[experimental] NbS (P-6m2, 2 atoms per cell, diffraction): cell volume = 31.1 Å³